DFT results

According to r²SCAN, Ta₂Cr₃Co [R-3m, #166] has an E_hull of 112 meV/atom, an E_coh per atom of 5.16 eV atom⁻¹, a density of states at the Fermi level of 0.73 per eV per atom, a band-structure Sommerfeld coefficient γ_band of 10.32 mJ/(mol K²), a density of 11.83 g/cm3 and a ΔHf (incl. SOC) of 0.018 eV atom⁻¹. At the r2SCAN+rVV10 level, Y5GaBi2 [Pbam] shows an E_hull of 44 meV/atom, an E_coh per atom of 4.52 eV atom⁻¹, a density of states at the Fermi level of 0.60 per eV per atom, a band-structure Sommerfeld coefficient γ_band of 11.28 mJ/(mol K²), a density of 6.81 g/cm3 and a ΔHf (incl. SOC) of -0.770 eV atom⁻¹. At the r2SCAN+U level, CrGeWO₆ [P4₂nm, #102] shows a S_vib(50 K) of 4.5 J/(mol K), a S_vib(100 K) of 23.4 J/(mol K), a S_vib(200 K) of 79.2 J/(mol K), a S_vib(298 K) of 134.1 J/(mol K), a S_vib(600 K) of 261.9 J/(mol K) and a S_vib(1000 K) of 369.9 J/(mol K). In the lab, B (R-3m) shows a volume of 7.32 Å³/atom (diffraction). In the lab, B (R-105 (rhombohedral), R-3m) shows a density of 2.35 g/cm³ (single crystal). In the lab, B (alpha-B, rhombohedral, R-3m) shows a bulk modulus of 224 GPa (single crystal, single-crystal XRD under pressure). In the lab, B (β-rhombohedral, R-3m) shows a heat capacity of 2.65 cal/(mol K) (298 K). According to r²SCAN, alpha-rhombohedral boron (B) has a volume V at T = 300 K of 7.32 Å³/atom, a ρ(300 K) of 2.45 g/cm3, a static bulk modulus of 214 GPa, a B(0 K) of 206 GPa, a B(300 K) of 205 GPa and a constant-pressure heat capacity at 300 K of 11.0 J/(mol K). According to r²SCAN, Sr₂Au [Fm-3m, #225] has a minimum optical phonon frequency ω_min at the Γ point (imaginary modes negative) of 85.18 cm-1, a linear CTE α_avg (300 K) of 24.12 ppm/°C, a macroscopic Grüneisen parameter at 300 K of 1.704, a Cp(300 K) of 78.66 J/(mol K) and an entropy at 298.15 K of 161.10 J/(mol K). At the r²SCAN level, Ti₉Cr₄Ni [P6₃/mmc, #194] shows an E_hull of 57 meV/atom, an E_coh per atom of 4.34 eV atom⁻¹, a density of states at the Fermi level of 0.95 per eV per atom, a band-structure Sommerfeld coefficient γ_band of 31.2 mJ/(mol K²) and a density of 5.30 g/cm3. At the PBEsol+DMFT level, CoNiCu6 [Cmmm] shows a linear specific heat coefficient γ of 36.128 mJ/(mol K²). At the r²SCAN level, Sc₄CoSn [C2/c, #15] shows an E_hull of 49 meV/atom, an E_coh per atom of 4.41 eV atom⁻¹, a density of states at the Fermi level of 0.62 per eV per atom, a band-structure Sommerfeld coefficient γ_band of 8.76 mJ/(mol K²), a density of 4.51 g/cm3 and a ΔHf (incl. SOC) of -0.392 eV atom⁻¹. At the r²SCAN level, Yb3Pd [Pnma] shows an E_hull of 0.0 meV/atom, an E_coh per atom of 3.06 eV atom⁻¹, a density of states at the Fermi level of 0.89 per eV per atom, a band-structure Sommerfeld coefficient γ_band of 8.36 mJ/(mol K²), a density of 9.27 g/cm3 and a ΔHf (incl. SOC) of -0.528 eV atom⁻¹. According to r²SCAN, CrPd15Sb4 [P4/mmm] has an E_hull of 45 meV/atom, an E_coh per atom of 4.09 eV atom⁻¹, a density of states at the Fermi level of 0.41 per eV per atom, a band-structure Sommerfeld coefficient γ_band of 19.6 mJ/(mol K²), a density of 11.09 g/cm3 and a ΔHf (incl. SOC) of -0.322 eV atom⁻¹. According to r2SCAN+rVV10, La₆CP₂S₃ [C2/m, #12] has an E_hull of 34 meV/atom, an E_coh per atom of 6.02 eV atom⁻¹, a density of states at the Fermi level of 0.31 per eV per atom, a band-structure Sommerfeld coefficient γ_band of 8.9 mJ/(mol K²) and a density of 5.44 g/cm3. At the r²SCAN level, TmNi4Au [F-43m] shows an E_hull of 7 meV/atom, a density of states at the Fermi level of 0.85 per eV per atom, a band-structure Sommerfeld coefficient γ_band of 12.00 mJ/(mol K²), a density of 12.32 g/cm3, a net magnetic moment excluding 4f moments of 1.32 μB per formula unit and a ΔHf (incl. SOC) of -0.400 eV atom⁻¹. According to r²SCAN, Mg₂Rh₂Zn₃ [C2/m, #12] has an E_hull of 38 meV/atom, an E_coh per atom of 3.07 eV atom⁻¹, a density of states at the Fermi level of 0.26 per eV per atom, a band-structure Sommerfeld coefficient γ_band of 4.27 mJ/(mol K²) and a density of 7.28 g/cm3. At the PET-OMAD-S (machine-learned potential) level, Nb₃Ru [Fm-3m, #225] shows a minimum optical phonon frequency ω_min at the Γ point (imaginary modes negative) of 187.5 cm-1, a linear CTE α_avg (300 K) of 7.085 ppm/°C, a macroscopic Grüneisen parameter at 300 K of 1.781, a Cp(300 K) of 94.88 J/(mol K) and an entropy at 298.15 K of 123.28 J/(mol K). At the r²SCAN level, MgNiRhZn [F-43m, #216] shows an E_hull of 16 meV/atom, an E_coh per atom of 3.67 eV atom⁻¹, a density of states at the Fermi level of 0.41 per eV per atom, a band-structure Sommerfeld coefficient γ_band of 3.84 mJ/(mol K²) and a density of 7.91 g/cm3. According to r²SCAN, ScPd₇Te₂ [I4/mmm, #139] has an E_hull of 44 meV/atom, an E_coh per atom of 4.24 eV atom⁻¹, a density of states at the Fermi level of 0.51 per eV per atom, a band-structure Sommerfeld coefficient γ_band of 12.0 mJ/(mol K²), a density of 9.55 g/cm3 and a ΔHf (incl. SOC) of -0.508 eV atom⁻¹. At the r²SCAN level, Zr₃Co₈Pt [R3m, #160] shows an E_hull of 68 meV/atom, an E_coh per atom of 5.34 eV atom⁻¹, a density of states at the Fermi level of 0.79 per eV per atom, a band-structure Sommerfeld coefficient γ_band of 22.4 mJ/(mol K²), a density of 9.59 g/cm3 and a ΔHf (incl. SOC) of -0.289 eV atom⁻¹. According to PET-MAD, harmonic, at constant volume, on a structure that the potential relaxed and DFT didn't, ZnIn2SnO6 [Pcca] has a MLIP harmonic CV(298 K) of 196 J/(mol K). According to PBEsol+DMFT, WRh2Ga [I4/mmm] has a linear specific heat coefficient γ of 7.260 mJ/(mol K²). According to r²SCAN, Ti₃Co₂Si₄ [C2/m, #12] has an E_hull of 81 meV/atom, an E_coh per atom of 5.34 eV atom⁻¹, a density of states at the Fermi level of 0.40 per eV per atom, a band-structure Sommerfeld coefficient γ_band of 8.46 mJ/(mol K²) and a density of 5.10 g/cm3. At the r2SCAN+DMFT at 600 K with a fixed double counting level, Er₆MnBi₂ [P-62m, #189] (remark: 4f levels left out) shows a smaller of the magnetic-ion shares of the valence and conduction band edge states in DMFT, taken as 0 when no gap exists or a wide band sets it of 0.00 % and an electronic heat capacity coefficient by DMFT of 10.53 mJ/(mol K²). In experiments on Ta (Im-3m), the Sommerfeld coefficient is 6.15 mJ/(mol K²) and the plasma energy is 6.2 eV. At the PBEsol+SOC level, bcc tantalum shows a spread in the pairing gap Δ of 26 %, a λL of 31 nm, a SC coherence length (ξ) of 54 nm, an electronic specific heat coefficient γ including electron-phonon enhancement of 6.0 mJ/(K² mol of formula units), a N(EF) for both spins of 1.30 per eV per atom and an intraband plasma frequency Ωp of 8.9 eV. According to r²SCAN, Zr₂CoPt [Pmc2₁, #26] has an E_hull of 73 meV/atom, an E_coh per atom of 6.14 eV atom⁻¹, a density of states at the Fermi level of 0.79 per eV per atom, a band-structure Sommerfeld coefficient γ_band of 7.40 mJ/(mol K²), a density of 10.17 g/cm3 and a ΔHf (incl. SOC) of -0.689 eV atom⁻¹. At the r²SCAN level, Na₂PdH₄ [I4/mmm, #139] shows a S_vib(50 K) of 15.4 J/(mol K), a S_vib(100 K) of 45.5 J/(mol K), a S_vib(200 K) of 94.5 J/(mol K), a S_vib(298 K) of 131.6 J/(mol K), a S_vib(600 K) of 214.9 J/(mol K) and a S_vib(1000 K) of 289.8 J/(mol K). At the PBEsol+DMFT level, the (010) surface of Ru2Co3Ni2 [Cm] (3.6 Å film) shows a linear specific heat coefficient γ of 70.35 mJ/(mol K²). At the r²SCAN level, SrRh₃Al₂ [P6/mmm, #191] shows an E_hull of 84 meV/atom, an E_coh per atom of 4.99 eV atom⁻¹, a density of states at the Fermi level of 0.43 per eV per atom, a band-structure Sommerfeld coefficient γ_band of 6.06 mJ/(mol K²) and a density of 7.08 g/cm3. According to PBEsol+DMFT, BaLaNi₂As₂ [P-3m1, #164] has a linear specific heat coefficient γ of 7.134 mJ/(mol K²). At the PBEsol+DMFT level, V₂Fe [Fddd, #70] shows a linear specific heat coefficient γ of 6.948 mJ/(mol K²). According to PBEsol+DMFT, Ti6C [P-31m] has a linear specific heat coefficient γ of 12.964 mJ/(mol K²). In the lab, Sr2Bi2O5 (phase not stated) shows a heat capacity of 201.9 J/(mol K) (298.15 K). At the r²SCAN level, Sr₂Bi₂O₅ [Pnma, #62] shows a CV at 50 K of 55.8 J/(mol K), a CV at 100 K of 111.6 J/(mol K), a CV at 200 K of 167.4 J/(mol K), a CV at 298 K of 191.7 J/(mol K), a CV at 600 K of 215.1 J/(mol K) and a CV at 1000 K of 220.5 J/(mol K). According to PBEsol+DMFT, CoSeS [Pmn2₁, #31] (remark: doubtful: the result may owe much to the strain of another method's geometry) has a linear specific heat coefficient γ of 18.633 mJ/(mol K²). At the r2SCAN+rVV10 level, LaY₂Te₄ [Cmcm, #63] shows an E_hull of 20 meV/atom, an E_coh per atom of 5.00 eV atom⁻¹, a density of states at the Fermi level of 0.40 per eV per atom, a band-structure Sommerfeld coefficient γ_band of 6.65 mJ/(mol K²), a density of 5.93 g/cm3 and a ΔHf (incl. SOC) of -1.719 eV atom⁻¹.